{"formula": "scandium indium antimonide Sc₅In₂Sb", "sg": "I4/mcm", "xc": "r2SCAN", "mean Bader basin volume (Sc) [Å³]": 14.8, "mean Bader basin volume (In) [Å³]": 34.8, "mean Bader basin volume (Sb) [Å³]": 40.8}
{"formula": "Mn2TiO4", "sg": "P4322", "xc": "r²SCAN+U", "mean Bader charge (Mn) [e]": 1.52, "mean Bader charge (Ti) [e]": 2.37, "mean Bader charge (O) [e]": -1.35}
{"formula": "intermetallic Nb₃Au₂", "sg": "I4/mmm", "xc": "r2SCAN", "interband ε2 (3 eV)": 20, "interband ε2 (5 eV)": 11}
{"formula": "layered perovskite strontium pyroniobate", "sg": "Cmc2₁", "xc": "r2SCAN", "volume [Å³/atom]": 14, "measured": "volume = 13.58 Å³/atom (diffraction)"}
{"formula": "C₁₂H₆N₄O₂Zn", "sg": "Pc", "xc": "r²SCAN and r²SCAN+rVV10", "remark": "signs depend on the cell's orientation", "electrons' part of the Pockels coefficient (r21) [pm/V]": 0.55, "electrons' part of the Pockels coefficient (r42) [pm/V]": -0.51, "electrons' part of the Pockels coefficient (r11) [pm/V]": -0.37, "electrons' part of the Pockels coefficient (r62) [pm/V]": 0.72, "electrons' part of the Pockels coefficient (r23) [pm/V]": -0.42, "electrons' part of the Pockels coefficient (r31) [pm/V]": 0.01}
{"formula": "intermetallic Y₆Ru₅Au", "sg": "Immm", "xc": "r2SCAN", "volume [Å³/atom]": 20}
{"formula": "C₁₇H₁₁BrN₂", "sg": "P1̄", "xc": "r²SCAN+rVV10", "field gradient Vzz (Br) [×10²¹ V/m²]": 74.7, "field gradient's asymmetry (Br)": 0.13, "quadrupole coupling size (Br) [MHz]": 558, "highest NQR line (Br) [MHz]": 280}
{"formula": "C₂₂H₁₄N₈O₁₄", "sg": "P1̄", "xc": "r²SCAN+rVV10 shifted to the HSE06 gap", "refractive index at 589 nm (at 37° from c)": 1.64, "refractive index at 589 nm (at 32° from b)": 2.26, "refractive index at 589 nm (at 56° from c)": 2.38}
{"formula": "silver zinc fluoride Ag₂Zn₃F₈", "sg": "C2/m", "case": "O substitutional on F, site 4i at 0.1 0 0.67", "xc": "r²SCAN with HSE06 band edges", "remark": "further charges may be stable", "unpaired electrons (charge 0)": 1, "unpaired electrons (charge -1)": 0.00}
{"formula": "P-3m1 Ta2C(0001) on Fddd TiSi2(010), fit 3", "xc": "r²SCAN+rVV10", "work of separation [J/m²]": 4.34, "shortest distance across [Å]": 2.57, "contact potential [eV]": 0.677}
{"formula": "SrWF5", "sg": "C2/c", "xc": "r²SCAN+U", "mean Bader basin volume (Sr) [Å³]": 17.1, "mean Bader basin volume (W) [Å³]": 14.9, "mean Bader basin volume (F) [Å³]": 17.1}
{"formula": "BaSr₂(PO₄)₂", "sg": "R3̄m", "case": "positive charge carriers (holes)", "xc": "r²SCAN with spin–orbit coupling", "Seebeck coefficient at 300 K (doping 1e+18 per cm³) [μV/K]": 778, "Seebeck coefficient at 300 K (doping 1e+19 per cm³) [μV/K]": 580, "Seebeck coefficient at 300 K (doping 1e+20 per cm³) [μV/K]": 384, "Seebeck coefficient at 300 K (doping 1e+21 per cm³) [μV/K]": 199}